Zr2N (space group P42/mnm) | r2SCAN | shear modulus 77 GPa | Young's modulus 202 GPa
C<sub>12</sub>H<sub>16</sub>N<sub>2</sub>O<sub>3</sub> (space group P-1, No. 2) | r2SCAN+rVV10 | electron density of states mass 4.0 m_e | effective density of conduction states at 300 K 2e+20 per cm³ | distance to the next conduction band 0.00 eV | hole mass 5.0 m_e | hole density of states mass 6.4 m_e | effective density of valence states at 300 K 4.1e+20 per cm³
IrAgZn<sub>2</sub> (space group P4/mmm, No. 123) | r2SCAN | calculated band gap with spin-orbit coupling 0.00 eV
Li<sub>4</sub>Ca(BO<sub>3</sub>)<sub>2</sub> (space group Pnnm, No. 58) | r2SCAN | vibrational free energy (50 K) 94 meV/atom | vibrational free energy (100 K) 93 meV/atom | vibrational free energy (200 K) 87 meV/atom | vibrational free energy (298 K) 76 meV/atom | vibrational free energy (600 K) 9 meV/atom | vibrational free energy (1000 K) -131 meV/atom
ordered Hf<sub>0.125</sub>Zr<sub>0.75</sub>Ti<sub>0.125</sub> (space group Amm2, No. 38) | r2SCAN | field gradient Vzz (Hf) 10.1 ×10²¹ V/m² | field gradient's asymmetry (Hf) 0.11 | quadrupole coupling size (Hf) 824 MHz | highest NQR line (Hf) 176 MHz | field gradient Vzz (Ti) 1.53 ×10²¹ V/m² | field gradient's asymmetry (Ti) 0.07
Ca<sub>2</sub>Cu<sub>3</sub>O<sub>5</sub> (space group Cmmm, No. 65), T = 300 K | r2SCAN | cubic forces at classical thermal displacements percent of harmonic 18 | four phonon percent of heat carrying phonons scattering 15 | tunnelling percent of conductivity 11
ZnB2S4O16 (space group P21/c, monoclinic) | r2SCAN | electron Frohlich coupling 2.81 | electron polaron binding 214 meV | electron polaron mass 1.3 m_e | hole Frohlich coupling 10.5 | mean longitudinal polar phonon 73 meV
chiolite Na<sub>5</sub>Al<sub>3</sub>F<sub>14</sub> | revTPSS | energy of formation -3.21 eV/atom; vs expt.: formation enthalpy = -7580 kJ/mol (298 K, thermochemical tables)
InB<sub>2</sub>N<sub>3</sub> (space group P6<sub>3</sub>/m, No. 176), at 1 GPa | optB88-vdW | hole mass (harmonic mean over directions) 1.627 m_e
Sr<sub>3</sub>CoRu<sub>2</sub>O<sub>9</sub> (space group P-3m1, No. 164) | r2SCAN+U | electron density of states mass 4.0 m_e | effective density of conduction states at 300 K 2e+20 per cm³ | distance to the next conduction band of its spin 0.22 eV | hole mass 3.4 m_e | hole density of states mass 5.9 m_e | effective density of valence states at 300 K 3.6e+20 per cm³
ordered CaMg<sub>1.5</sub>Zn<sub>0.5</sub> (space group R-3m, No. 166) | r2SCAN | mean Bader charge (Ca) 1.25 e | mean Bader charge (Zn) -2.20 e
VCu<sub>3</sub>Au<sub>4</sub> (space group Pmma, No. 51) | r2SCAN | electrons per atom (filled shells, V 3d) 3.9 | band centre from the Fermi level (filled shells, V 3d) -1.61 eV | electrons per atom (filled shells, Cu 3d) 9.8 | band centre from the Fermi level (filled shells, Cu 3d) -2.56 eV | electrons per atom (filled shells, Au 5d) 9.7 | band centre from the Fermi level (filled shells, Au 5d) -5.03 eV
hexagonal FeInO<sub>3</sub> (space group P6<sub>3</sub>/mmc, No. 194) | HSE06 | calculated band gap 3.10 eV
Na<sub>3</sub>CmCl<sub>6</sub> (space group R3, No. 146) | r2SCAN+rVV10 | energy above hull 31 meV/atom | cohesive energy 3.85 eV/atom | density 3.38 g/cm³ | net moment 7 μB per formula unit | formation energy with spin-orbit coupling -2.301 eV/atom
ZrIr<sub>6</sub>Al<sub>5</sub> (space group Cmmm, No. 65) | r2SCAN | interband ε2 (3 eV) 15 | interband ε2 (5 eV) 11
ordered Ba<sub>0.75</sub>Ca<sub>0.25</sub>Te (space group P2/c, No. 13) | r2SCAN+rVV10 | electron density of states mass 0.86 m_e | effective density of conduction states at 300 K 2e+19 per cm³ | distance to the next conduction band 0.00 eV | hole mass 0.67 m_e | hole density of states mass 1.2 m_e | effective density of valence states at 300 K 3.2e+19 per cm³